- TaPd₅ (space group Cmmm), +2.4% equibiaxial strain in (010), other strain components zero: WC calculated bandgap 0.0 eV
- LaIn₃S₆ (space group P2₁/m): an optimally tuned hybrid with spin-orbit coupling calculated bandgap 2.2 eV
- AgInCl4 (space group I-4): DD-r2SCANH calculated bandgap 5.8 eV
- ZrMoSe₃Te (space group P3m1), under 1 GPa: HSE06 hybrid DFT calculated bandgap 0.0 eV
- NaC3H10P2O7N·H2O (space group P-1): HSE06 hybrid DFT calculated bandgap 6.7 eV
- Sn₃Cd₃SSe₅ (space group P3m1): HSE12s calculated bandgap 0.8 eV
- SrPbTeO₆ (space group P3̄1c): HSE06 hybrid DFT calculated bandgap 3.3 eV
- La5As4S (space group I4/m): r2SCAN meta-GGA calculated bandgap 0.0 eV
- La₃OsCl₃ (space group P2₁/m): HSE06 hybrid DFT calculated bandgap 0.1 eV
- TiC (space group P-6m2), on the lattice of MoC: GW (G0W0 from PBEsol) calculated bandgap 0.0 eV
- C14H12N2S4 (space group P-1): rev-vdW-DF2 calculated bandgap 0.7 eV
- Hg₈Mo₃O₁₃ (space group P1̄): HSE06 hybrid DFT calculated bandgap 2.1 eV
- Ir₂VAl (space group P4/mmm): r2SCAN meta-GGA calculated bandgap 0.0 eV
- vanadium(III) oxychloride (VOCl) (space group Pmmn): HSE06 hybrid DFT calculated bandgap 3.0 eV [observed: band gap 2.1 eV]
- VTeSe (space group C2/m): HSE06 hybrid DFT calculated bandgap 0.0 eV
- ZrVB₄ (space group Immm): HISS calculated bandgap 0.0 eV
- CdZn3Se4 (space group Pmm2): DFT-LDA calculated bandgap 0.7 eV [observed: CdZn3Se4 (alloy, F-43m): band gap 2.46 eV (film, 15 K, photoluminescence)]
- TiPtAl₂ (space group P4/mmm), using the TiNiAl₂ cell parameters: DFT-LDA calculated bandgap 0.0 eV
- Fr₂Pd₃Te₄ (space group Fmmm): HSE06 hybrid DFT calculated bandgap 1.2 eV
- samarium tritelluride (SmTe₃) (space group Cmcm): HSE06 hybrid DFT (remark: 4f levels left out) calculated bandgap 0.0 eV
- CaZnHf₂O₆ (space group Imm2): evGW0@r2SCAN calculated bandgap 5.2 eV
- WRu₂Ni (space group P4/mmm): HSE03 calculated bandgap 0.0 eV
- rock salt gallium telluride(001) (space group Fm3̄m), t_film = 17.4 Å: HSE06 hybrid DFT calculated bandgap 0.0 eV [observed: bulk GaTe (layered, C2/m): band gap 1.8 eV (0 K)]
- Ca6Mg2N (space group Fm-3m): r2SCAN meta-GGA calculated bandgap 0.0 eV
- Yb2SiO4(CO3) (space group P-1): HSE06 hybrid DFT calculated bandgap 4.3 eV
- Li₂UBr₆ (space group P3̄1c): HSE06 hybrid DFT calculated bandgap 3.0 eV
- Al₂GaB₂P₅ (space group Cm), ε = +4.5% along [010], all other strain components zero: HSE06 hybrid DFT calculated bandgap 1.5 eV
- MoPt3P5 (space group P3m1): r2SCAN+rVV10 calculated bandgap 0.0 eV
- Mn2FeWO6 (space group P1): GW (G0W0 from HSE06) calculated bandgap 2.1 eV
- Cs₃Ag₂HP₄O₁₄ (space group P1̄): r2SCAN meta-GGA calculated bandgap 0.9 eV
- SeO2 (space group Ama2): DD-RSH-CAM with spin-orbit coupling calculated bandgap 6.5 eV
- RuNb₄S₈ (space group P6₃/mmc): HSE06 hybrid DFT calculated bandgap 0.0 eV